Simulation summary

Bi2 Pr1 Rb3 S6 in C2/m by r2SCAN+rVV10 -> formation energy from the elements -1.33 eV per atom
Ac1 Be2 H8 Li1 in P-3 by r²SCAN -> formation energy from the elements -0.38 eV per atom
gurimite (barium orthovanadate) by BEEF-vdW -> formation energy from the elements -2.96 eV per atom
Lu3InO6 in R-3 by r²SCAN -> formation energy from the elements -3.34 eV per atom
CeRhH in Cmc21 by r²SCAN -> formation energy from the elements -0.68 eV per atom
Br1 Cl3 Nb1 in C2/m by rev-vdW-DF2 -> formation energy from the elements -1.41 eV per atom
Nb2 Ru1 in P-3m1 by r²SCAN -> formation energy from the elements -0.28 eV per atom
ordered Zr₀.₅Ti₀.₅Te₂ in P2/m by rev-vdW-DF2 -> formation energy from the elements -0.79 eV per atom
As3 Bi1 in Pmm2 by r2SCAN+rVV10 -> formation energy from the elements 0.06 eV per atom
Te6 Ti1 V2 in P-1 by r2SCAN+rVV10 -> formation energy from the elements -0.57 eV per atom
LiAlS2 in I-42d by PET-MAD-S 1.6+D3(BJ) (machine-learned potential) -> formation energy from the elements -1.55 eV per atom
Sb4 Si1 Te7 in P-3m1 by rev-vdW-DF2 -> formation energy from the elements -0.07 eV per atom
Fe12 Pd3 Pt1 in Im-3m by r²SCAN -> formation energy from the elements -0.03 eV per atom
K1 Mo2 O8 V1 in C2/c by r2SCAN+U -> formation energy from the elements -2.17 eV per atom
Mg1 Na2 Se6 Sn2 in C2/m by r2SCAN+rVV10 -> formation energy from the elements -0.91 eV per atom
Cu1 Sc1 Te2 in P3m1 by r2SCAN+rVV10 -> formation energy from the elements -0.89 eV per atom
L12 hafnium trialuminide in Pm-3m by r²SCAN -> formation energy from the elements -0.41 eV per atom [experiment: HfAl3 (I4/mmm): formation enthalpy -148 kJ/mol (at 300 K, by direct drop calorimetry)]
Y12Cu6Ga in Im-3 by r²SCAN -> formation energy from the elements -0.22 eV per atom
ordered Si₀.₁₂₅Ge₀.₈₇₅P₂ in R-3 by PBEsol -> formation energy from the elements -0.02 eV per atom
Cu1 Pt2 Si1 in C2/m by MACE-MPA-0 (machine-learned potential) (remark: doubtful: it relaxed to a cell whose proportions differ from the given one's by over 8%) -> formation energy from the elements -0.42 eV per atom
Ag1 Al1 Hf1 Ni1 in F-43m by LDA -> formation energy from the elements -0.23 eV per atom
Ba3 La1 N6 Pa2 in C2/m by r²SCAN -> formation energy from the elements -1.43 eV per atom
K2 O5 Sn2 in C2/m by PBEsol -> formation energy from the elements -1.60 eV per atom
ordered ScTe₀.₅S₀.₅ in R3m by BEEF-vdW -> formation energy from the elements -1.51 eV per atom
ordered Ag₂In₀.₅Ga₀.₅ in Amm2, (1+1) SL by r²SCAN -> formation energy from the elements -0.01 eV per atom
F1 Ni1 Se5 Si2 in Cmmm by r2SCAN+rVV10 -> formation energy from the elements -0.67 eV per atom
Cu2 Rh7 Sr3 in R-3m by r²SCAN -> formation energy from the elements -0.20 eV per atom
Ba1 Cu1 P3 Si2 in P2₁/m by MS2 (remark: doubtful: it includes the strain energy of another functional's geometry) -> formation energy from the elements -0.50 eV per atom
Mg1 Ni2 Sn2 in Pmmn by r²SCAN -> formation energy from the elements -0.24 eV per atom
Cd1 K2 Te4 Zn2 in C2/m by r2SCAN+rVV10 -> formation energy from the elements -0.78 eV per atom
Ga5 In1 N6 in P3m1 by LDA (remark: doubtful: it includes the strain energy of another functional's geometry) -> formation energy from the elements -0.66 eV per atom
In0.111Al0.889Sb in F-43m, random alloy by r2SCAN+rVV10 -> formation energy from the elements -0.23 eV per atom